According to the study of a defect (r2SCAN+rVV10, against HSE06's band edges), interstitial Zn in trigonal Cd₅TeSe₄ in #156 has a defect's formation energy in mid-gap, under the growth that favours it of 1.03 eV and an interstitial's formation energy in mid-gap, from its element of 0.82 eV.

According to r2SCAN+rVV10, Rb2CdSiTe4 in I-42m has an electron mass (in the ab plane) of 0.38 m_e and an electron mass (along c) of 0.39 m_e.

According to SCAN+rVV10, tetragonal RbLi₂CuSe₂ in #107 has a calculated band gap of 2.70 eV.

At the r²SCAN level, BaSr2In6 in P6/mmm shows a states at the Fermi level of 0.56 per eV per atom.

According to r²SCAN, cubic U₆Co₁₂Ge₄C in #229 has a band centre from the Fermi level (filled shells, Ge 4s) of -9.40 eV, an electrons per atom (filled shells, Ge 4p) of 2.9, a band centre from the Fermi level (filled shells, Ge 4p) of -3.52 eV, an electrons per atom (filled shells, C 2p) of 2.8 and a band centre from the Fermi level (filled shells, C 2p) of -3.04 eV.

At the r²SCAN level, tetragonal RhIr₂ in #123 shows a calculated band gap with spin-orbit coupling of 0.00 eV.

According to r2SCAN+rVV10, triclinic NaSCN·2H₂O in #2 has a hydrostatic bulk modulus of 18.6 GPa.

According to r2SCAN+rVV10, monoclinic dicopper selenide (Cu₂Se) in #14 (spin-paired calculation) has a volume of 16.4 Å³ per atom. Measurements on Cu2Se (F-43m) find a volume of 16.60 Å³/atom (diffraction).

According to r2SCAN+rVV10, monoclinic Ba₃Zn₂Bi₂Sb₂ in #12 has a bulk modulus of 35 GPa.

At the HSE06+D3(BJ) level, orthorhombic silicon(IV) selenide (SiSe₂) in #21 shows a volume of 23.4 Å³ per atom. Experiment gives SiSe2 (Ibam) a volume of 28.25 Å³/atom (diffraction).

According to r²SCAN, KSO3Cl in Pnma has a volume of 18.0 Å³ per atom.

At the r²SCAN level, trigonal BaCaTc₂O₈ in #164 shows a formation energy of -2.18 eV per atom.

According to r²SCAN, monoclinic K₃CuMg₂F₉ in #12 has a net magnetic moment of 0.00 μB per atom.

According to r²SCAN, tetragonal Ir₂Pt in #139 has a mean interband ε2 from 800 to 2500 nm of 86.

According to r²SCAN, hexagonal UGa₂ in #191 has a unscreened plasma energy of free electrons of 2.17 eV, a lowest plasmon of 14.09 eV, a sunlight absorbed by an opaque piece of 48 %, a daylight through a 10 nm film of 22 % and a mean interband ε2 from 800 to 2500 nm of 27.

At the r²SCAN level, tetragonal MnPd₃Co₃Pt in #99 (in the MnFe₃Co₃Pt lattice) shows a net magnetic moment of 1.33 μB per atom.